Simulation summary

## Nb₁₁W intermetallic (#71), ε_[010] = -1.5%, uniaxial
HSE06 results
calculated bandgap: 0.00 eV

## YbCdPb (P-62m)
HSE06 results
calculated bandgap: 0.00 eV

## Cu₃AsS₄ (#215)
HSE12 results
remark: doubtful
calculated bandgap: 0.82 eV
measured: Cu3AsS4 (phase not stated): band gap 1.24 eV (298 K)

## Ba₂GaVN₄ (barium gallium vanadium nitride) (#36)
r²SCAN results
calculated bandgap: 2.70 eV

## 2H-MoTe₂ (#194), strained +1.5% in shear between [11-20] and [0001]
DD-r²SCANH results
calculated bandgap: 1.13 eV
measured: unstrained MoTe2 (2H hexagonal, P63/mmc): band gap 0.83 eV

## Ca₃MgCuAg intermetallic (#139)
r²SCAN results
calculated bandgap: 0.00 eV

## K2OsBr6 (C2/m), (001) surface, 11.9 Å film
HSE06 results
calculated bandgap: 1.38 eV

## NaBrF2 (P63/mmc)
HSE06 results
calculated bandgap: 3.17 eV